Calculated properties

Mn12Ge4N3 (P4/m, tetragonal) was studied in DFT-r2SCAN, where its plasma frequency ωp equals 1.90 eV, its root-mean-square Fermi velocity equals 1.81 ×10⁵ m/s, its interconnect figure of merit ρλ equals 27.7 ×10⁻¹⁶ Ω m², its smallest intraband plasma frequency equals 1.58 eV, its maximum plasma energy ħω_p equals 2.04 eV and its ρ × λ (best axis) equals 25.0 ×10⁻¹⁶ Ω m².
Pb2SnS3 (Imm2, orthorhombic) was studied in r2SCAN+rVV10, where its volume per atom equals 25.6 Å³/atom.
Within DFT-r2SCAN, YMg4Zn2 (Cmmm, orthorhombic) is found to have an absorption cross section per unit volume of a small sphere in water from 400 to 700 nm of 11 μm²/μm³ and an absorption cross section per unit volume of a small sphere in water from 700 to 1350 nm of 4.0 μm²/μm³.
Within DFT-HSE06, AgZn2AlTe4 (I-42m) is found to have a calculated Eg of 1.98 eV.
TeO2 (Fdd2, orthorhombic) (ε_biax = +1% in the (001) plane) was studied in r2SCAN+rVV10, where its calculated minimum direct energy gap equals 4.263 eV. When unstrained TeO2 (alpha-TeO2 (paratellurite), P41212) is measured, the smallest direct gap is 3.79 eV (powder, diffuse reflectance spectroscopy).
Within DFT-r2SCAN, Tl5Mn3Cl12 (P-62m) is found to have a Curie temperature (Tc) of 67 K.
Within r2SCAN+U, the (01-15) surface of CaVO2 (R-3m) (ending in half a plane of O over half a plane of V, half a plane of O and Ca, from the bulk band edges) is found to have a surface ionization potential (IP) of 3.70 eV.
Within r2SCAN with HSE06 band edges, a Li-site vacancy (V_Li) in Cs3LiTi7O16 (P1, triclinic) (remark: further charges may be stable) is found to have an emission bandwidth at room temperature for electron capture by a center of charge 0 of 0.75 eV.
Within DFT-r2SCAN, Sc4NiSi8 (Pmm2, orthorhombic) is found to have a minimum Ni–Si interatomic distance of 2.20 angstrom, a NN Si–Si separation of 2.35 angstrom and a minimum Sc–Si interatomic distance of 2.75 angstrom.
Within DFT-r2SCAN, Mg6ZrO8 (Fm-3m, cubic) (at 300 kelvin) is found to have a median heat-carrier MFP of 51 nm, a median phonon group velocity (heat-carrying modes) of 5.0 km/s and a thermal-conductivity-weighted median phonon lifetime of 7.9 ps.
TiMoZn2 (P4/mmm, tetragonal) was studied in DFT-r2SCAN, where its mean Bader charge on titanium atoms equals 1.24 e, its mean Bader charge on molybdenum atoms equals -0.32 e and its mean Bader charge on zinc atoms equals -0.46 e.
Ba2LaHfO6 (C2/m, monoclinic) was studied in HSEsol (remark: doubtful: a missing or small moment may come from starting with too little spin, or none), where its electronic density of states near the Fermi level (within about 0.4 eV) equals 0.709 states/eV per atom.
A Ga-site vacancy (V_Ga) in AgMgGaSe3 (Cm, monoclinic) (in the growth limit that most favours this defect) was studied in r2SCAN+rVV10 with HSE06 band edges (remark: further charges may be stable), where its defect formation energy at the valence band maximum (q = +1) equals 2.08 eV, its defect formation energy at the valence band maximum (q = -1) equals 2.56 eV, its defect formation energy at the valence band maximum (q = -2) equals 3.08 eV and its defect formation energy at the valence band maximum (q = -3) equals 4.57 eV.
Within Meep, on r2SCAN+rVV10, AcHg2In (Cmcm, orthorhombic) is found to have a wire-grid polarizer extinction ratio at 365 nm of 23.2 dB and a pass-axis transmittance of the wire grid at 365 nm of 66 %.
Within DFT-r2SCAN, the (100) surface of L12 ZrAl3 (top layer ZrAl, then 2 Al and, on the other side, top layer 2 Al, then ZrAl) is found to have an averaged surface energy E_surf of 1.55 J m-2 and a mean tensile surface stress τ (in-plane average) of 2.2 N/m.
Within DFT-r2SCAN, YRuF6 (R-3, rhombohedral) is found to have a formation enthalpy of -3.09 eV atom⁻¹.
wurtzite ZnS (P63mc, hexagonal) (at 600 kelvin) was studied in DFT-r2SCAN, where its frequency at 50% cumulative lattice thermal conductivity for 100 nm grains equals 71 cm^-1 and its frequency at 90% cumulative lattice thermal conductivity for 100 nm grains equals 138 cm^-1.
ZrTiAg (Cm, monoclinic) was studied in rMS-RPBEl, where its electronic density of states near the Fermi level (within about 0.4 eV) equals 0.782 states/eV per atom.
NbPtSi (P-62m) was studied in DFT-r2SCAN, where its formation enthalpy equals -0.81 eV atom⁻¹.
Within r2SCAN+rVV10, PuICl (P3m1, trigonal) is found to have a real part of the dielectric function at 633 nm of 2.7 and an optical dielectric constant (imaginary part, 633 nm) of 1.6.
Within DFT-HSE06, In2SnSe4 (P-42m, tetragonal) is found to have a calculated Eg of 0.85 eV.
BaSr2In2 (P4/mbm, tetragonal) was studied in DFT-r2SCAN, where its principal component of the electric field gradient at the barium site equals 10.1 ×10²¹ V/m², its asymmetry parameter of the electric field gradient at Ba equals 0.00, its magnitude of the Ba quadrupole coupling constant equals 57.7 MHz, its highest-frequency Ba NQR line equals 28.8 MHz, its principal component of the electric field gradient at the strontium site equals 5.21 ×10²¹ V/m² and its asymmetry parameter of the electric field gradient at Sr equals 0.25.
Within DFT-r2SCAN, Sr2ZnNpS5 (Cmc21, orthorhombic) is found to have a volume per atom of 24.1 Å³/atom.
Within DFT-r2SCAN, Zn3MnS4 (P3m1, trigonal) (at 600 kelvin) is found to have a κL ∥ a (within one 100 nm grain) of 4.8 W/(m·K), a lattice thermal conductivity along the b axis within a single 100 nm grain of 4.8 W/(m·K) and a lattice thermal conductivity along the c axis within a single 100 nm grain of 3.8 W/(m·K).